Calculated properties

Formula	Space group	System	expt.	Functional	Volume [A^3/atom]
B₂C₂Sr	I4/mcm	-	-	DFT-r2SCAN	11.8
F₆GeHg₃	C2/m	-	-	rev-vdW-DF2	18.4
GePtS	R3	-	-	DFT-r2SCAN	17.1
Pt₅CdAs (platinum cadmium arsenide)	P4/mmm	-	-	r2SCAN+rVV10	16.2
NbO2	Immm	-	NbO2 (I41/a): volume 11.69 Å³/atom (diffraction)	r2SCAN+D4	13.2
ZnPdF₆ (zinc palladium fluoride)	R3̄	-	volume 12.10 Å³/atom (diffraction)	DFT-r2SCAN	12.1
Al₂O₈PTa	P222₁	-	-	r2SCAN+rVV10	16.3
TiNbSi (titanium niobium silicide)	P3m1	-	-	DFT-r2SCAN	17.4
Cs2Ni3S4	P63/mmc	-	-	DFT-r2SCAN	25.1
barium hexafluorohafnate (BaHfF₆)	R3̄	-	-	DFT-r2SCAN	14.8
rock-salt SrS	Fm-3m	-0.5% uniaxial strain along [001]	unstrained SrS (Fm-3m): volume 27.27 Å³/atom (diffraction)	DFT-PBE	28.0
Cs₂Rb₃AgSb₂ (cesium rubidium silver antimonide)	R3m	-	-	r2SCAN+rVV10	41.7